PBEsol gives Rb1 Rh1 Se2 (R-3m, #166) a volume of 23.4 Å³ per atom.
r2SCAN+U gives Ce1 Mn1 Na1 O6 W1 (R3m, #160) a volume of 12.9 Å³ per atom.
r2SCAN+rVV10 gives Hf1 Os2 Ta1 (Fm-3m, #225) a volume of 16.3 Å³ per atom.
PET-MAD-S 1.6 (machine-learned potential) predicts that Mg3 Se1 Te2 (I-4m2, #119) has a volume of 31.1 Å³ per atom.
r2SCAN predicts that Sc4HfTiIn6 (I4/mmm) (+2.25% biaxial strain in the (001) plane) has a volume of 22.1 Å³ per atom.
r2SCAN gives Ca2 S2 Se2 Zr1 (I4/mmm, #139) a volume of 26.0 Å³ per atom.
MACE-MPA-0+D3(BJ) (machine-learned potential) predicts that alpha-quartz GeO2 ([1-100] axis strained uniaxially by +1.6%) has a volume of 13.9 Å³ per atom. In the lab, unstrained GeO2 (P3221) shows a volume of 13.53 Å³/atom (diffraction).
r2SCAN+SOC predicts that Bi2 Sb1 Sc6 Te3 (C2/m, #12) (-4.5% isotropic strain within the (001) plane) has a volume of 24.9 Å³ per atom.
HSE12s gives Cu1 Pd3 Sn2 (P4/mmm, #123) a volume of 16.6 Å³ per atom.
r2SCAN-L predicts that ε-Ti2N ([110] axis strained uniaxially by -1.5%) has a volume of 12.2 Å³ per atom. In the lab, unstrained Ti2N (P42/mnm) shows a volume of 12.37 Å³/atom (diffraction).
r2SCAN predicts that C2 Nb4 Ni1 (Cmcm, #63) has a volume of 13.4 Å³ per atom.
r2SCAN+rVV10 predicts that La3 Mg1 N1 (Pmmm, #47) has a volume of 27.7 Å³ per atom.
r2SCAN+U gives Cr2 Cs1 O6 Os1 (P6_3/mcm, #193) a volume of 16.7 Å³ per atom.
r2SCAN gives Ge1 S2 Sc4 (Cmcm, #63) a volume of 19.4 Å³ per atom.
r2SCANh predicts that As1 Hf1 Li1 O5 (Pnma, #62) has a volume of 12.5 Å³ per atom.
B3LYP predicts that Mn1 P1 S3 (C2/m, #12) (remark: it relaxed far from the starting structure) has a volume of 35.9 Å³ per atom.
HSE06 predicts that Cl6 Mn1 Pd1 (R-3, #148) has a volume of 22.4 Å³ per atom.
PET-OMat (a learned potential that was trained on PBE), at its own relaxed structure and not DFT's predicts that wurtzite MgTe has a volume of 34.5 Å³ per atom. Measurements on it find a volume of 32.42 Å³/atom (diffraction).
HSE06 predicts that Mg2 O1 S3 Sn1 (Cm, #8) has a volume of 21.4 Å³ per atom.
r2SCAN predicts that Ca1 Ga6 (P4/mmm, #123) has a volume of 19.8 Å³ per atom.
r2SCAN+U gives Ag2 Ba1 Mn1 O6 (P-1, #2) a volume of 14.6 Å³ per atom.
r2SCAN predicts that B1 Cr2 (I4/mcm, #140) has a volume of 9.2 Å³ per atom. In experiments on B1 Cr2 (I4/mcm), the volume is 9.67 Å³/atom (diffraction).
HSE06 gives Ga1 N2 Sc1 (Cm, #8) ([010] axis strained uniaxially by -2%) a volume of 12.4 Å³ per atom.
PBEsol gives Cs2MgIBr3 (Immm) a volume of 38.7 Å³ per atom.